r²SCAN gives LiBiS2 (I41/amd) a magnetic moment of 0.00 μB per atom.

PBEsol gives the sodium lithium fluoride Na2LiF3 (P-3m1, No. 164) an electronic permittivity of 1.95, a lowest optical vibration at Γ of 130 cm⁻¹, a highest vibration at Γ, with the longitudinal shift of 542 cm⁻¹ and a frequency of Li in step with its own copies of 313 cm⁻¹.

PET-OMat-S (machine-learned potential) gives intermetallic RuIrCuPt (P4mm, No. 99) a lowest optical phonon at the zone centre (negative if imaginary) of 91.91 cm⁻¹.

r²SCAN gives ullmannite-type PdSbSe a magnetic moment of 0.00 μB per atom.

PBE gives NaTiSe2 (R-3m) a volume of 21.7 Å³ per atom.

r²SCAN gives the barium palladium arsenide BaPdAs (P6_3/mmc, No. 194) a magnetic moment of 0.00 μB per atom.

r²SCAN gives the silver oxide AgO (P4_2/mmc, No. 131) (remark: without LO-TO splitting) a highest zone-center phonon of 469 cm⁻¹.

r2SCAN+D4 predicts that H2O2 (P4_12_12, No. 92) has a theoretical band gap of 5.45 eV.

PBE predicts that the magnesium sulfide Mg3S2 (R32, No. 155) has a volume of 21.2 Å³ per atom.

r2SCAN+rVV10 predicts that Zr6CCl14 (Cmce) has a formation energy of -2.14 eV per atom.

r²SCAN predicts that Mn3Ru2RhSi3 (Amm2) has a largest atomic moment of 3.73 μB, a magnetisation of 1.19 T, a size of the spin polarisation at Fermi level of 37 % and a lead of parallel spins over the best other order of 114 meV per magnetic atom.

HSE06 gives chalcopyrite AgInTe2 a theoretical band gap of 0.95 eV. Experimentally, it has a band gap of 1.03 eV.